First-principles data

## Li8CeO6 (R-3)
r²SCAN results
volume: 9.7 A^3/atom

## tetragonal calcium dicarbide (I4/mmm), at 10 GPa
SCAN results
volume: 14.0 A^3/atom
measured: CaC2 (P-1) at ambient pressure: volume 16.32 Å³/atom (diffraction)